{"compound": "potassium telluride", "space_group": "Fm-3m", "system": "r2SCAN+rVV10 optimized structure", "method": "r2SCANh", "calculated minimum direct band gap [eV]": 3.18}
{"compound": "Na3Pb2PaSe6", "space_group": "C2/m", "method": "HSE", "calculated minimum direct band gap [eV]": 2.27, "calculated band gap in the presence of spin-orbit coupling [eV]": 2.08, "calculated minimum direct band gap with spin-orbit coupling [eV]": 2.12}
{"compound": "Aurivillius-phase Bi2W2O9", "space_group": "Pbcn", "method": "r²SCAN", "calculated minimum direct band gap [eV]": 2.87, "calculated band gap in the presence of spin-orbit coupling [eV]": 2.73, "experiment": "Bi2W2O9 (aurivillius-like): band gap 3.0 eV"}
{"compound": "MgSeO3", "space_group": "Pnma", "method": "GW (G₀W₀@r2SCAN)", "calculated minimum direct band gap [eV]": 7.10, "quasiparticle renormalization factor Z at the VBM": 0.80, "Z(CBM)": 0.83, "calculated band gap in the presence of spin-orbit coupling [eV]": 6.77, "calculated minimum direct band gap with spin-orbit coupling [eV]": 7.09}
{"compound": "FeCmTeO6", "space_group": "P-31c", "method": "HSE", "calculated minimum direct band gap [eV]": 3.71, "calculated band gap in the presence of spin-orbit coupling [eV]": 3.19}
{"compound": "Nb3SeCl7", "space_group": "P3m1", "method": "HSE", "calculated minimum direct band gap [eV]": 1.66, "calculated band gap in the presence of spin-orbit coupling [eV]": 1.66}
{"compound": "SrGd2O4", "space_group": "Fd-3m", "method": "r²SCAN", "calculated minimum direct band gap [eV]": 4.05}
{"compound": "Cs2AgLuF6", "space_group": "Fm-3m", "method": "HSE", "calculated minimum direct band gap [eV]": 5.55, "calculated band gap in the presence of spin-orbit coupling [eV]": 5.21}
{"compound": "aluminum monotelluride", "space_group": "C2/m", "method": "HSE", "calculated minimum direct band gap [eV]": 2.31, "calculated band gap in the presence of spin-orbit coupling [eV]": 2.09, "calculated minimum direct band gap with spin-orbit coupling [eV]": 2.25}
{"compound": "NaIn(BF4)2", "space_group": "P-3", "method": "HSE", "calculated minimum direct band gap [eV]": 6.11, "calculated band gap in the presence of spin-orbit coupling [eV]": 5.92}
{"compound": "Li6NICl2", "space_group": "C2/m", "method": "r²SCAN", "calculated minimum direct band gap [eV]": 3.14, "calculated band gap in the presence of spin-orbit coupling [eV]": 3.06}
{"compound": "Mg2GeSe4", "space_group": "Pnma", "system": "r2SCAN-optimized structure", "method": "r2SCANh", "calculated minimum direct band gap [eV]": 2.59, "experiment": "band gap 2.02 eV (orthorhombic, single crystal)"}
{"compound": "PbAlIO6", "space_group": "P312", "method": "r²SCAN", "calculated minimum direct band gap [eV]": 2.67, "calculated band gap in the presence of spin-orbit coupling [eV]": 2.42}
{"compound": "TlRuF6", "space_group": "R-3m", "method": "HSE", "calculated minimum direct band gap [eV]": 2.73}
{"compound": "Pb2AcPaS6", "space_group": "R3", "method": "HSE", "calculated minimum direct band gap [eV]": 2.87, "calculated band gap in the presence of spin-orbit coupling [eV]": 2.40, "calculated minimum direct band gap with spin-orbit coupling [eV]": 2.64}
{"compound": "antimony trifluoride", "space_group": "P4/nmm", "method": "HSE", "calculated minimum direct band gap [eV]": 4.60, "calculated band gap in the presence of spin-orbit coupling [eV]": 4.22, "calculated minimum direct band gap with spin-orbit coupling [eV]": 4.22, "experiment": "SbF3 (Ama2): optical gap 4.3 eV (UV-vis-NIR absorption edge)"}
{"compound": "Cs2NpBr4Cl2", "space_group": "C2/m", "method": "r2SCAN+U", "calculated minimum direct band gap [eV]": 2.21, "calculated band gap in the presence of spin-orbit coupling [eV]": 2.10}
{"compound": "KSrCuH4", "space_group": "P21/m", "method": "HSE", "calculated minimum direct band gap [eV]": 3.79, "calculated band gap in the presence of spin-orbit coupling [eV]": 3.60}
{"compound": "Co2Fe4TeSe5", "space_group": "Pmm2", "method": "r²SCAN", "calculated minimum direct band gap [eV]": 0.70}
{"compound": "Sr3Ni2O6", "space_group": "R-3c", "method": "HSE", "calculated minimum direct band gap [eV]": 2.97}
{"compound": "C22H24N2O18", "space_group": "P-1", "method": "r2SCAN+rVV10", "calculated minimum direct band gap [eV]": 3.26}
{"compound": "Zn4OS3", "space_group": "P-43m", "method": "HSE", "calculated minimum direct band gap [eV]": 2.24, "density [g/cm^3]": 4.39, "E_hull (compound itself excluded from the hull) [meV/atom]": 82}
{"compound": "NH4Eu(SO4)2", "space_group": "P21/c", "method": "r2SCAN+rVV10", "calculated minimum direct band gap [eV]": 0.54}
{"compound": "Cs3Fe2Cl9", "space_group": "P-3m1", "method": "HSE", "calculated minimum direct band gap [eV]": 3.07}